HSE06 run on NpRb2I2Cl4 (#12) finished: calculated E_g (direct) = 2.93 eV
PBEsol+DMFT run on Sc3Pd2Ag (P4/mmm) finished: largest local d moment surviving at long times in the paramagnet = 0.000 μB, maximum equal-time d-shell moment = 0.739 μB, effective mass enhancement = 1.004
r2SCAN run on Mn2Pd8Te (manganese palladium telluride) (#12) finished: C44 = 62.5 GPa, C55 = 26.0 GPa, C66 = 53.7 GPa, C15 = -20.8 GPa, C25 = -5.2 GPa, C35 = 14.6 GPa
r2SCAN run on intermetallic NbMn2Pt9 (#123) finished: Nb-4d N(E_F) per eV per Nb atom = 0.55, Mn-3d N(E_F) per eV per Mn atom = 0.21, Pt-5d N(E_F) per eV per Pt atom = 0.73
r²SCAN+U run on Sr2CrNpO6 (strontium chromium neptunium oxide) (#2) finished: unsigned quadrupole coupling constant (QCC) of Cr = 1.67 MHz, highest nuclear quadrupole resonance frequency of chromium = 0.870 MHz
r²SCAN+U+rVV10 run on Rb3AgCu2Cl8 (rubidium silver copper chloride) (#12) finished: calculated band gap = 0.3 eV
r²SCAN+rVV10 run on Fm-3m Rh(111) on R-3m NaYS2(0001) (remark: this method failed a lab check: work of separation) finished: W_sep = 0.512 J/m2
r²SCAN shifted to the HSE06 gap run on RbK3S2O8 (#164) finished: ordinary refractive index at 589 nm = 1.51, refractive index along the c axis at 589 nm = 1.52
PBEsol with its own U and V run on NiTa2O6 (nickel tantalum oxide) (#136), r2SCAN+U relaxed structure finished: μ_spin(Ni) = 1.72 μB [experimental value: ordered moment 1.93 μB (tri-rutile, for Ni, 2 K, neutron powder diffraction)]
r2SCAN run on Ba3HfIr2O9 (P63/mmc) finished: Fermi-level density of states = 0.052 per eV per atom
r²SCAN+U run on CrTiO3 (chromium titanium oxide) (#1) finished: effective electron mass at 10° to the [1−11] direction = 2.4 m₀, effective electron mass at 11° to the [1−1−1] direction = 5.1 m₀, effective electron mass at 12° to the [11−1] direction = 18 m₀
HSE06 run on zinc-blende InP, P-site O (O(P)) finished: total spin moment for q = +1 = 0 μB, total spin moment for q = 0 = 1 μB
r²SCAN+rVV10 run on Pt2B(10-10)/aluminum nitride (10-10) stack finished: closest atomic contact across the interface = 1.43 angstrom, interfacial dipole = 1.17 eV
r²SCAN+rVV10 with HSE06 band edges run on C2/m CuAl(001) on R-3m LaCuO2(01-12) (remark: this method failed a lab check: a barrier's change between two metals on one substrate) finished: φ_Bn = 0.98 eV, φ_Bp = 2.84 eV
r2SCAN run on Y2ScMg6 (P6/mmm) finished: Y-4d N(E_F) per eV per Y atom = 1.29, Sc-3d N(E_F) per eV per Sc atom = 1.89
r2SCAN run on Ca3LaP3 (calcium lanthanum phosphide) (#198) finished: EFG V_zz (La) = -5.17 ×10²¹ V/m², η of the EFG at La = 0.00, unsigned quadrupole coupling constant (QCC) of La = 25.7 MHz, highest nuclear quadrupole resonance frequency of lanthanum = 5.52 MHz, EFG V_zz (P) = 2.71 ×10²¹ V/m², η of the EFG at P = 0.77
r²SCAN+rVV10 run on Cs2MnTiSe4 (cesium manganese titanium selenide) (#70) finished: Cs-projected mean phonon frequency = 51 cm⁻¹, Mn-projected mean phonon frequency = 175 cm⁻¹, Ti-projected mean phonon frequency = 280 cm⁻¹, Se-projected mean phonon frequency = 123 cm⁻¹
r²SCAN+U run on elpasolite CrNaK2F6 finished: weighted surface energy of the Wulff shape = 0.55 J/m2, surface area fraction of the dominant form on the equilibrium crystal shape = 46 %, Wulff shape flatness = 1, elongation of the Wulff polyhedron = 1, Wulff shape sphericity Ψ = 0.96, E_f of a 5 nm nanoparticle = -3.093 eV/atom
r²SCAN+D3(BJ) run on Hf2TiO5 (hafnium titanium oxide) (#36), at p = 6 GPa finished: maximum spin magnetic moment on a single atom = 1.277 μB
r²SCAN with HSE06 band edges run on NaBH4 (#137), vacant H site (Va(H)) finished: zero-phonon line energy E_ZPL for capture of a hole by the defect with charge 0 = 4.01 eV, Franck–Condon relaxation energy on hole trapping by the 0 charge state = 2.04 eV, mean energy of the phonons coupled to hole capture by a centre of charge 0 = 57 meV, lower bound on the Huang–Rhys factor S for hole capture in charge state 0 = 36.0, classical hole capture barrier (q = 0) = 0.48 eV, peak emission energy E_em for hole capture at charge 0 (if radiative) = 1.98 eV
r²SCAN+rVV10 with HSE06 band edges run on PbC12N4H10Br2 (#2), N-site S (S(N)), 2i position, fractional coordinates 0.49, 0.56, 0.47 (remark: further charges may be stable) finished: zero-phonon line (ZPL) for electron capture at q = +1 = 1.83 eV, d_FC (electron capture, initial charge state +1) = 0.36 eV, ⟨ħω⟩ (e⁻ capture, initial q = +1) = 91 meV, classical barrier for electron capture by multiphonon emission at a center of charge +1 = 1.50 eV, PL band maximum ħω_max for radiative capture of a CBM electron in charge state +1 = 1.47 eV
HSE06 with spin–orbit coupling run on RbSb2 (rubidium antimonide) (#12) finished: intrinsic Seebeck coefficient at 600 K with DOS scattering = -129 uV/K, intrinsic Seebeck coefficient at 900 K with DOS scattering = 23 uV/K
r2SCAN run on normal spinel Mg2SnO4 (Fd-3m), (110) surface finished: surface formation energy = 1.7 J/m2
r2SCAN run on 1T-TiLiS2 (01-12) surface (#164) finished: surface formation energy = 0.5 J/m2
r2SCAN run on Ca2WO5 (C2) finished: cohesive energy with SOC = 6.16 eV/atom
r2SCAN run on Ca4Ir0.75Pd0.25O6 (#167), random-alloy phase finished: mean magnitude of m_s(Ir) inside atomic spheres = 0.46 μB
r2SCAN run on GaBiSe2 (gallium bismuth selenide) (#15) finished: E_f = -0.4 eV/atom
r²SCAN+U run on NpCs2I4Cl2 (#12) finished: energy above the ground-state hull = 23 meV per atom, ρ_calc = 4.59 g/cm³
HISS run on intermetallic Ti3Zn2Ga (#123), (001) in-plane biaxial strain of -0.75% finished: lowest optical-branch frequency at the BZ center (negative for an imaginary mode) = 104.6 cm⁻¹
r2SCAN run on intermetallic HfZrBi (#107) finished: 5d orbital population per Hf atom (occupied states) = 3.0, occupied Hf 5d band centre relative to E_F = -1.99 eV, 4d orbital population per Zr atom (occupied states) = 3.2, occupied Zr 4d band centre relative to E_F = -1.88 eV, 6s orbital population per Bi atom (occupied states) = 1.6, occupied Bi 6s band centre relative to E_F = -11.91 eV
PBEsol run on KRb2InCl6 (R-3), on the lattice of Cs2KInCl6 finished: static k value = 7
r2SCAN run on Heusler SnMnCu2 (211) surface finished: workfunction = 4.3 eV